Reported measurements

| compound | value [J/mol], measured |
|---|---|
| CaMn2P2 (P-3m1, 69.5 K): Latent heat absorbed on heating through the first-order antiferromagnetic-to-paramagnetic transition of CaMn2P2 at 69.5 K, per mole of formula units (positive: the paramagnet is higher in enthalpy; only the jump at the transition, not the whole magnetic energy, as strong short-range order persists above it) | 152 |
| Be (P63/mmc, 1538 K): Enthalpy of the hcp to bcc transformation of beryllium, H(bcc) minus H(hcp), at the transition temperature of 1538 K and ambient pressure; positive means bcc lies higher (uncertainty about 10%) | 7950 |
| RbTaO3 (Amm2, powder, 270.2 K): Heat of the transition from tetragonal P4mm to cubic Pm-3m on heating at 270.2 K, per mole of RbTaO3 (sign as printed, negative for heat absorbed; the cubic phase has the higher enthalpy) | -76.4 |